Computed values

At the r²SCAN+rVV10 level, BaAg2CdSb2 (space group P21/m) shows a calculated density of 7.33 g/cm³, an energy above the lowest-energy combination of other phases of 37 meV per atom, a cohesive energy per atom of 3.07 eV/atom and a DOS at EF of 0.22 per eV per atom. At the r²SCAN level, cubic CaH (space group Fm-3m) shows an E_form of -0.19 eV/atom. According to GGA-PBEsol, cubic WNb (space group Pm-3m) (at the lattice parameters of WMo) has a density of electronic states g(E) within roughly 0.2 eV on either side of the Fermi level of 0.505 states/eV per atom and an average electron speed at the Fermi level of 9.376 10⁵ m/s. At the r²SCAN+U level, monoclinic Mn5O9 (space group P2/m) shows a calculated minimum direct energy gap of 1.12 eV. According to HSE06, tetragonal Tl2MnF6 (space group P4/nmm) has a max. atomic moment of 4.18 μB, a μ0M of 0.00 T and an energy advantage of parallel spin alignment over the best alternative arrangement of -12 meV per magnetic atom. At the HSE06 level, monoclinic LiTlCdO3 (space group C2/m) shows a calculated minimum direct energy gap of 1.55 eV. According to r²SCAN, tetragonal Ta3NbC4 (space group I4/mmm) has a lowest q = 0 optical phonon frequency ν_opt (minus sign if imaginary) of 123.4 1/cm. At the HSE06 level, a 2D form of rhombohedral BN (3-layer stack) shows a calculated electronic band gap of 5.55 eV. Experimentally, BN (R3m) has an optical gap of 6.15 eV (film, 1 layer, 4 K, deep-UV reflectance contrast). According to r²SCAN, trigonal LiMgNi5Sb2 (space group P3m1) has a calculated density of 7.90 g/cm³, an energy above the lowest-energy combination of other phases of 153 meV per atom, a cohesive energy per atom of 3.66 eV/atom and a DOS at EF of 0.59 per eV per atom. At the r²SCAN fit to orders, mean field level, BaCr2Te4 (space group P21/m) shows a mean-field estimate of the Curie point from Jij fitted to spin-configuration energies of 369 K. According to MACE-MPA-0 (machine-learned potential), rutile-type VF2 (+1% isotropic strain within the (001) plane) has a lowest q = 0 optical phonon frequency ν_opt (minus sign if imaginary) of 75.87 1/cm. According to r²SCAN, orthorhombic BiO(HCO2) (space group Cmme) has a calculated density of 5.77 g/cm³, an energy above the lowest-energy combination of other phases of 186 meV per atom and a cohesive energy per atom of 4.49 eV/atom. According to r²SCAN+rVV10, monoclinic Mg3MnTe4 (space group Pm) has a bulk modulus of 24 GPa. At the GGA-PBEsol level, WSiC2 (space group P63mc) shows a lowest q = 0 optical phonon frequency ν_opt (minus sign if imaginary) of 57.65 1/cm. At the HSE06 with spin-orbit coupling level, cubic CsTl2GaF6 (space group F-43m) shows a calculated electronic band gap of 4.68 eV. At the r²SCAN+D4 level, monoclinic HgMoO4 (space group C2/c) shows a static dielectric constant κ of 11.8. At the the learned potential PET-MAD, at its own relaxed structure and not DFT's level, triclinic PbSiS3 (space group P-1) shows a mean atomic volume of the MLFF-optimized structure of 26.55 Å³ per atom, an E_f (MLIP energies, MLIP-relaxed geometries) of -0.729 eV/atom and a machine-learned force field energy above the hull of competing phases at MLFF-optimised geometries of 28 meV per atom. At the GGA-PBEsol level, rocksalt CaTe (space group Fm-3m) (at a pressure of 1.5 GPa) shows an orientationally averaged effective hole mass (harmonic average) of 0.294 m0, an arithmetic mean of the Voigt and Reuss shear moduli of 27.57 GPa, a modulus of elasticity (Hill average) of 69.12 GPa, a c11 of 110.1 GPa and a c12 of 15.00 GPa. At the r²SCAN level, tetragonal PbPa2ZrO8 (space group I-4) shows an elastic shear modulus of 39 GPa and a modulus of elasticity in tension of 108 GPa. At the r²SCAN level, a neutral missing tungsten atom (v_{W}) in tetragonal WO3 (space group P4/nmm) (O-rich case, periodic cell with 32 atoms) (remark: doubtful) shows a formation enthalpy of 9.48 eV. According to r²SCAN+U, MgMnCl4 (space group Fdd2) has a calculated density of 2.75 g/cm³ and an energy above the lowest-energy combination of other phases of 21 meV per atom. According to HSE (25% exact exchange in Si, 33% in Ge) defect energies with mass action, Ge grown at 650 °C and doped with Ga to 10^20.2 cm⁻³ (remark: an upper limit) has a log10 of the compensating charge density in cm⁻³ of 12. At the GGA-PBEsol level, rhombohedral AlBP2 (space group R3m) shows a lowest q = 0 optical phonon frequency ν_opt (minus sign if imaginary) of 129.8 1/cm. At the GGA-PBEsol level, orthorhombic AlGaNAs (space group Pmm2) shows an E_form of -0.36 eV/atom. According to a test of r²SCAN+U's magnetic order (no splitting calculated), YCu3Cr4O12 (space group Im-3) has a mean altermagnetic spin-splitting energy calculated with the HSE06 hybrid functional of 0.000 eV. According to GGA-PBE, orthorhombic Ta3W2Ni2Os (space group Pmma) has a total magnetic moment per atom of 0.00 μ_B/atom. According to r²SCAN, a film with its surfaces parallel to the (0001) planes of Ru (approx. thickness 13 Å, Pt instead of the outermost Ru) has a density of electronic states g(E) within roughly 0.2 eV on either side of the Fermi level of 0.915 states/eV per atom. At the r²SCAN+rVV10 level, tetragonal BaCu2Sb2 (space group I4/mmm) shows a hyperbolic window width ΔE of 0.00 eV, a C* value in CIELAB colour space of 6, a CIELAB L* of 76, an a* value of -1, a colour coordinate b* of 6 and a minimum plasma frequency over polarization directions of 2.82 eV. According to phonons at Γ and the response to a field (r²SCAN+rVV10), tetragonal Al2GeI2 (space group I-4m2) (temperature: 300, bands: hse06, carriers: holes, doping: 19) has a static permittivity entered in the AMSET transport calculation of 8.3 and a ħω_po of 27 meV. According to r²SCAN+rVV10, rhombohedral CaThB2N4 (space group R32) has a calculated minimum direct energy gap of 2.42 eV. According to PET-OMat-S (machine-learned potential), trigonal IrRhAg2 (space group P3m1) has a lowest q = 0 optical phonon frequency ν_opt (minus sign if imaginary) of 52.66 1/cm. At the r²SCAN level, cubic TaOs3 (space group Pm-3m) shows a calculated density of 20.94 g/cm³, a cohesive energy per atom of 8.23 eV/atom and a DOS at EF of 0.97 per eV per atom.